{"compound": "tetragonal Ba2OTe", "space_group": "P4/nmm", "method": "r2SCAN", "volume [Å³/atom]": 37.1, "experimental value": "volume 31.49 Å³/atom (200 K, diffraction)"}
{"compound": "tetragonal Na2SiMoN4", "space_group": "I-4", "system": "on the lattice of Na2GeMoN4", "method": "HSE06", "mean distance to the nearest neighbour [Å]": 1.962, "mean distance from the Si site to its 4 nearest neighbours [Å]": 1.742}
{"compound": "SrSnBr6", "space_group": "Fm-3m", "method": "HSE06", "density [g/cm³]": 3.156, "mean distance to the nearest neighbour [Å]": 2.661, "lattice constant a [Å]": 11.30, "mean distance from the Br site to its first shell of neighbours [Å]": 2.606}
{"compound": "orthorhombic ScMn2B6", "space_group": "Immm", "method": "r2SCAN", "states at the Fermi level per eV per atom of its element (Sc 3d)": 0.19, "states at the Fermi level per eV per atom of its element (Mn 3d)": 0.55, "states at the Fermi level per eV per atom of its element (B 2p)": 0.090}
{"compound": "tetragonal V2CrZn", "space_group": "P4/mmm", "method": "r2SCAN", "volume [Å³/atom]": 12.9}
{"compound": "baddeleyite-type ZrO2(−111) with a NiAl(110) overlayer", "method": "r2SCAN+rVV10", "remark": "this method failed a lab check: a work of adhesion's change between two substrates", "work of separation [J/m²]": 1.02, "work of adhesion (at most twice the metal's surface energy) [J/m²]": 1.02, "contact angle [degrees]": 119}
{"compound": "monoclinic Li2SrThSe4", "space_group": "P2/m", "method": "r2SCAN+rVV10", "energy of formation [eV/atom]": -1.84}
{"compound": "cubic IrPdCuGa", "space_group": "F-43m", "system": "+2% biaxial strain in the (001) plane, other dimensions held", "method": "PET-MAD-S 1.6 (machine-learned potential)", "lowest optical phonon at the zone centre (negative if imaginary) [cm⁻¹]": 126.9}
{"compound": "triclinic C10H10N4S", "space_group": "P-1", "method": "r2SCAN+rVV10", "mean Bader charge (C) [e]": 0.22, "mean Bader charge (H) [e]": 0.11, "mean Bader charge (N) [e]": -0.83, "mean Bader charge (S) [e]": -0.04}
{"compound": "HfSeS on ZrSSe", "method": "r2SCAN+rVV10", "binding energy [meV/Å²]": 13.65, "spacing [Å]": 3.363, "interface dipole [eV]": -0.029}
{"compound": "Ca2ZrIr4Ge3", "space_group": "P-4m2", "method": "r2SCAN", "unscreened plasma energy of free electrons [eV]": 3.00, "least unscreened plasma energy over polarisations [eV]": 2.08, "lowest plasmon [eV]": 15.76, "sunlight absorbed by an opaque piece [%]": 51, "daylight through a 10 nm film [%]": 32, "width of hyperbolic range [eV]": 0.00}
{"compound": "hexagonal Cr3TeO8", "space_group": "P63mc", "method": "r2SCAN+U", "electrons per atom (filled shells, O 2p)": 4.9, "band centre from the valence band top (filled shells, O 2p) [eV]": -3.64}
{"compound": "monoclinic Ca5N2S2", "space_group": "C2/m", "method": "r2SCAN", "energy above hull [meV/atom]": 63, "cohesive energy [eV/atom]": 4.44, "density [g/cm³]": 2.61}
{"compound": "H3PO4", "space_group": "P21/c", "method": "vdW-DF-cx", "energy of formation [eV/atom]": -1.54, "experimental value": "formation enthalpy -1279 kJ/mol (single crystal, 298.15 K, relative to white phosphorus)"}
{"compound": "orthorhombic Cu4GaGe", "space_group": "Cmcm", "method": "r2SCAN", "plasma frequency [eV]": 6.90, "rms Fermi velocity [×10⁵ m/s]": 9.11, "resistivity times mean free path [×10⁻¹⁶ Ω m²]": 9.84, "lowest plasma frequency [eV]": 5.70, "highest plasma frequency [eV]": 7.51, "resistivity times mean free path along best axis [×10⁻¹⁶ Ω m²]": 8.54}
{"compound": "Al5As3S3", "space_group": "Pmm2", "method": "r2SCAN", "mean electron mass [m_e]": 0.39}